Calculated properties

Ti3MoGa2C2 (space group P3m1)
functional: r²SCAN
bulk modulus K: 166 GPa

RuPdNi2Si8 (space group P4/mmm)
functional: PBEsol
bulk modulus K: 165 GPa

Sr4SbAsO (space group I4mm)
functional: r2SCAN+rVV10
bulk modulus K: 47 GPa

Ba2LuRuO6 (space group Fm-3m)
functional: r²SCAN
bulk modulus K: 154 GPa

Ni2Te3 (space group R-3c)
functional: r²SCAN
bulk modulus K: 83 GPa

Nd2CuGe2O8 (space group Cm)
functional: r²SCAN
bulk modulus K: 103 GPa

Ti4SiN3 (space group R-3m)
functional: r²SCAN
bulk modulus K: 234 GPa

Sc3MnC4 (space group Immm)
functional: r²SCAN
bulk modulus K: 167 GPa

TbAuAl (space group Pnma)
functional: r²SCAN
bulk modulus K: 102 GPa

Sc3Pd3Ge2Si (space group P-62m)
functional: r²SCAN
bulk modulus K: 135 GPa

PbGe3S4 (space group Pm)
functional: r²SCAN
bulk modulus K: 26 GPa

C6H4BCl3N2Te (space group C2/m)
functional: rVV10
bulk modulus K: 14 GPa

Fe6O7F5 (space group C2)
functional: r2SCAN+U
bulk modulus K: 131 GPa

Ge2As2S7 (space group P21/c)
functional: r²SCAN
bulk modulus K: 8 GPa

orthorhombic gallium(III) selenide
functional: r2SCAN+rVV10
bulk modulus K: 38 GPa
measured: Ga2Se3 (Cc): bulk modulus = 51 GPa (powder, high-pressure X-ray diffraction)

NaC3H2O3N3·H2O (space group P-1)
functional: r2SCAN+rVV10
bulk modulus K: 31 GPa

Cu2InGaO4 (space group C2/m)
functional: PET-OMAD-S (machine-learned potential)
bulk modulus K: 144 GPa

Cd2Mg2S3Se (space group R3m)
functional: PBEsol
bulk modulus K: 56 GPa

NbAg4 (space group I4/m)
functional: PBEsol
bulk modulus K: 142 GPa

Mn3Zr3S8 (space group R-3m)
functional: r²SCAN
bulk modulus K: 78 GPa

MnFe2Sn3 (space group Cmmm)
functional: r²SCAN
bulk modulus K: 67 GPa

Ba2AuSe (space group Pmmn)
functional: r2SCAN+rVV10
bulk modulus K: 34 GPa

La4Pd12Pt (space group Im-3m)
functional: r²SCAN
bulk modulus K: 127 GPa

BiTiSe2 (space group C2/c)
functional: r²SCAN
bulk modulus K: 57 GPa

Ti6RhCu (space group I4/mmm)
functional: PET-MAD-S 1.6 (machine-learned potential)
bulk modulus K: 119 GPa

Sr3Pd4Ga4 (space group I-43m)
functional: r²SCAN
bulk modulus K: 76 GPa

A15 V3Ni
functional: r²SCAN
bulk modulus K: 202 GPa

C8H10Cl2MnN4O2 (space group C2/c)
functional: r2SCAN+rVV10
bulk modulus K: 17 GPa

KFeO3 (space group Pm-3m), on the lattice of KOsO3
functional: PET-OMat-S (machine-learned potential)
bulk modulus K: 91 GPa

wadsleyite-type cobalt orthosilicate
functional: r2SCAN+U
bulk modulus K: 191 GPa
measured: Co2SiO4 (spinel, Fd-3m): bulk modulus = 206 GPa (pressure derivative assumed 4, static compression XRD)

Sr2Mg2Pd (space group C2/c)
functional: r²SCAN
bulk modulus K: 29 GPa

Sc3InN4 (space group Pm-3m)
functional: r²SCAN
bulk modulus K: 206 GPa